Simulation summary

| Formula | Space group | Case | Theory | Remark | Result | experiment |
|---|---|---|---|---|---|---|
| ferroelectric orthorhombic HfO2 | - | pair made of zirconium incorporated on the hafnium sublattice and the hydrogen interstitial | DFT-HSE06 | - | binding energy (positive means attraction) for Zr_Hf[0] + H_i[+1] -> (Zr_Hf-H_i)[+1] 0.01 eV; binding energy (positive means attraction) for Zr_Hf[0] + H_i[-1] -> (Zr_Hf-H_i)[-1] 0.06 eV | - |
| ordered Hf0.5Zr0.5O2 | P-1, No. 2 | n-type conduction | HSE06 + SOC | - | maximum PF/τ at 300 K 7.2 ×10¹⁰ W/(m K² s); maximum PF/τ at 600 K 19 ×10¹⁰ W/(m K² s); maximum PF/τ at 900 K 31 ×10¹⁰ W/(m K² s) | - |
| rhombohedral Ag3SeO3F3 | R3, No. 146 | - | DFT-r2SCAN | without LO-TO splitting | highest phonon wavenumber at q = 0 (without LO–TO splitting) 702 cm^-1 | - |
| 4H-SiC | P63mc, No. 186 | (0001)-plane biaxial strain: -3.6% | SCAN+rVV10 | doubtful: the cell isn't fully relaxed | V/N 10 Å^3/atom | unstrained SiC (R3m): volume 10.33 Å³/atom (diffraction) |